Computed values

We ran r2SCAN on Zr3Si (space group P42/n) and found that its average volume per atom is 20.7 Å³ per atom.

We ran r2SCAN on NbO2 (space group I41/a) and found that its average volume per atom is 11.7 Å³ per atom.

We ran LDA on NaBeP (space group P-6m2) and found that its average volume per atom is 16.5 Å³ per atom.

We ran HISS on LuZnGa5 (space group P4/mmm) and found that its average volume per atom is 18.4 Å³ per atom.

When monoclinic double perovskite La2MgHfO6 is calculated with HSE06, the average volume per atom is 13.1 Å³ per atom.

When AgAu5Zn4 (space group P4/mmm) is calculated with r2SCAN, the average volume per atom is 16.0 Å³ per atom.

When Au4ZrO4 (space group I-4m2) is calculated with r2SCAN, the average volume per atom is 15.4 Å³ per atom.

We ran PBEsol on MgCdPd3Si (space group R3m) (ε_[1-100] = -0.8%, uniaxial) and found that its average volume per atom is 15.8 Å³ per atom.

We ran LDA on Si2Se (space group P21/m) and found that its average volume per atom is 21.9 Å³ per atom.

When Cd7P10 (space group Fdd2) is calculated with r2SCAN, the average volume per atom is 21.9 Å³ per atom. Experiment gives Cd7P10 (Fdd2) a volume of 21.49 Å³/atom (diffraction).

We ran HSE06 on In2Ga3N5 (space group I-4m2) (pressure: 2 GPa) and found that its average volume per atom is 12.8 Å³ per atom.

We ran r²SCAN+D3(BJ)-ATM on C2Cl4N3P (space group Cmcm) (pressure: 8 GPa) and found that its average volume per atom is 15.1 Å³ per atom.

When MgPd8 (space group I4/mmm) is calculated with r2SCAN, the average volume per atom is 15.0 Å³ per atom.

When Pb4HgSe2Te3 (space group R3m) is calculated with HISS, the average volume per atom is 31.6 Å³ per atom.

When Nd2Ti2O7 (space group P21) is calculated with B3LYP, the average volume per atom is 12.8 Å³ per atom. As measured, it has a volume of 12.25 Å³/atom (diffraction).

When Zr3TiSe4 (space group Fdd2) (ε_biax = -0.8% in the (100) plane) is calculated with PBEsol, the average volume per atom is 18.5 Å³ per atom.

We ran r²SCAN+rVV10 on orthorhombic SiP (space group Cmc21) and found that its average volume per atom is 20.8 Å³ per atom. In the lab, it shows a volume of 20.64 Å³/atom (293 K, diffraction).

When TiTe3 (space group P4/mmm) (ε_biax = -1% in the (110) plane) is calculated with SevenNet-l3i5 (machine-learned potential), the average volume per atom is 27.0 Å³ per atom.

When Pb4SSe2Te (space group P2/m) (ε_biax = +1.6% in the (001) plane) is calculated with HISS+SOC, the average volume per atom is 29.4 Å³ per atom.

We ran r2SCAN on ZrAuIn (space group F-43m) and found that its average volume per atom is 22.6 Å³ per atom.

When Ta2O3Br3 (space group Amm2) is calculated with HSE06, the average volume per atom is 29.1 Å³ per atom.

We ran r2SCAN on CaCoSi2 (space group R-3m) and found that its average volume per atom is 17.1 Å³ per atom.

We ran r2SCAN on La2PdGa7 (space group P4mm) and found that its average volume per atom is 20.1 Å³ per atom.

We ran r2SCAN on Ti6CN5 (space group C2/m) and found that its average volume per atom is 9.6 Å³ per atom.